Ag2Mg2Sr in I4/mmm; MS-PBEl; volume: 25.4 Å³ per atom
Zr5Ti7O24 in Pc; r2SCAN; volume: 10.7 Å³ per atom
ordered Ga0.5Al1.5NP in Cmm2; r2SCAN+D3(BJ)+SOC; volume: 14.8 Å³ per atom
beta-ZrBaP2O8; PBEsol0; volume: 14.8 Å³ per atom
SnSe2 in R-3m; rev-vdW-DF2; volume: 27.0 Å³ per atom; vs observed: SnSe2 (P-3m1): volume 25.74 Å³/atom (diffraction)
Al3ScS4F4 in P3m1; LDA (remark: doubtful: it relaxed to a cell whose proportions differ from the given one's by over 8%); volume: 18.6 Å³ per atom
ScLuS2Cl2 in Pmm2; r2SCAN+rVV10; volume: 24.1 Å³ per atom
Sn3KTe4 in Cmmm; r2SCAN+rVV10; volume: 32.6 Å³ per atom
Cu6TlO8I in Fm-3m; r2SCAN; volume: 12.3 Å³ per atom
VBi2SbO8 in I-4; HSE06; volume: 13.2 Å³ per atom
CdMn2Ge in I4mm; r2SCAN (remark: doubtful: the cells may be in different spin or electronic states, so their differences needn't come from the stated change); volume: 14.8 Å³ per atom
C6H11Cl3O2 in P2_1/c; optPBE-vdW; volume: 10.3 Å³ per atom; vs observed: volume 10.42 Å³/atom (223 K, diffraction)
FeMnSrC2 in I-4m2; r2SCAN; volume: 13.5 Å³ per atom
InFe8Ti3 in R3m; r2SCAN; volume: 13.6 Å³ per atom
RhMg2Si3 in P6_3/mmc; r2SCAN; volume: 16.0 Å³ per atom
CdPbLi2O4 in I-42m; r2SCAN; volume: 12.6 Å³ per atom